Simulation summary

Q: What does r2SCAN+rVV10 give for YAgS2 in I41md?
A: The density is 5.01 g/cm³, the energy above competing phases is 20 meV/atom and the cohesive energy is 4.97 eV/atom.

Q: What does r2SCAN+rVV10 give for BaZnBi2 in I4/mmm?
A: The density is 8.15 g/cm³, the energy above competing phases is 1 meV/atom, the cohesive energy is 2.87 eV/atom and the states at Fermi level is 0.14 per eV per atom.
Experiment gives it a density of 7.98 g/cm³ (SrZnBi2 type, single crystal, X-ray density, X-ray diffraction).

Task: estimate the r2SCAN+U result for RaBaFe4O8 in P-31m, no. 162.
Answer: largest atomic moment 3.65 μB, magnetisation 0.00 T and lead of parallel spins over the best other order -323 meV per magnetic atom

Q: What does GGA-PBEsol give for PtHg2 in P4/mmm, no. 123?
A: The formation energy is -0.09 eV per atom.
Experiment gives it a formation enthalpy of -5.5 kcal/mol.

Task: estimate the r²SCAN result for CsSnF3 in R3c.
Answer: density 4.40 g/cm³, energy above competing phases 41 meV/atom and cohesive energy 3.99 eV/atom

Task: estimate the r2SCAN+U result for CsCoO3 in P63/mmc.
Answer: density 4.77 g/cm³, energy above competing phases 176 meV/atom and states at Fermi level 0.21 per eV per atom

Task: estimate the evGW0 result for Be2B2O5 in Cmc21.
Answer: calculated band gap 11.49 eV

Task: estimate the LDA result for GeSiO4 in C2, no. 5 (under 3 GPa) (remark: doubtful).
Answer: hole mass (harmonic mean over directions) 2.498 m_e

Task: estimate the r2SCAN+rVV10 result for half-Heusler LuAuPb.
Answer: net magnetic moment 0.00 μB per atom

Task: estimate the r2SCAN+rVV10 result for CaZnBr4 in I4_1/a, no. 88.
Answer: density 4.28 g/cm³ and cohesive energy 3.26 eV/atom

Task: estimate the HSE06 result for K2ZnO2 in Ibam, no. 72.
Answer: calculated least direct gap 3.72 eV

Task: estimate the GGA-PBEsol result for Si6C8N3F15 in P3, no. 143.
Answer: formation energy -2.03 eV per atom

Task: estimate the HSE06 result for sodium cuprate(III) (NaCuO2) in C2/m, no. 12.
Answer: calculated least direct gap 2.86 eV

Task: estimate the GGA-PBE result for WC-type niobium(III) nitride.
Answer: density of states within about 0.2 eV of the Fermi level 0.115 states/eV per atom

Task: estimate the GGA-PBEsol result for ScAl7 in Fm-3m.
Answer: net magnetic moment 0.00 μB per atom

Task: estimate the r2SCAN+D3(BJ) result for mercurous sulphate (Hg2SO4) in P2/c, no. 13.
Answer: mean distance from S to its 4 nearest neighbours 1.483 Å

Task: estimate the r2SCAN+rVV10 result for Ta6C3S in R-3m, no. 166.
Answer: lowest plasma frequency of any direction 1.29 eV, highest plasma frequency of any direction 2.57 eV, root-mean-square Fermi velocity 3.06 10⁵ m/s, resistivity times mean free path 34.0 10⁻¹⁶ Ω m², resistivity times mean free path, along the best axis 26.1 10⁻¹⁶ Ω m² and resistivity times mean free path, along the worst axis 87.6 10⁻¹⁶ Ω m²

Q: What does r2SCAN+rVV10 give for NbMoS3Se in P3m1, no. 156 (under 6 GPa)?
A: The calculated band gap is 0.00 eV.

Q: What does GGA-PBEsol give for NiTe in P63/mmc (on the lattice of PdTe)?
A: The bulk modulus is 45 GPa.
Experimentally, unstrained NiTe (P63/mmc) has a bulk modulus of 103 GPa.

Task: estimate the r2SCAN+U result for MnPtI6 in P312, no. 149.
Answer: net magnetic moment 0.00 μB per atom

Q: What does GGA-PBEsol give for rocksalt rubidium chloride?
A: The lattice constant a is 6.540 Å, the density is 2.871 g/cm³, the mean distance to the nearest neighbour is 3.270 Å and the mean distance from Cl to its 6 nearest neighbours is 3.270 Å.
In experiments on it, a = 6.54 Å (rock salt, 298 K) and the density is 2.8 g/cm³ (halite type).

Task: estimate the r²SCAN result for K2CuCl2F2 in I4/mmm, no. 139 (remark: the magnetic order is undecided).
Answer: net magnetic moment 0.14 μB per atom

Task: estimate the GGA-PBEsol result for antiperovskite Sr3NSb (under 1 GPa) (remark: doubtful: the gap is so narrow that the bands may be crossed or inverted).
Answer: calculated band gap 0.14 eV
In experiments on Sr3NSb (Pm-3m), the optical gap is 1.15 eV (at an unstated temperature, by diffuse reflectance, on a powder).

Q: What does r²SCAN give for Ca5Zr3F22 in P2_12_12, no. 18?
A: The volume is 12.2 Å³ per atom.
Experimentally, it has a volume of 12.21 Å³/atom (296 K, diffraction).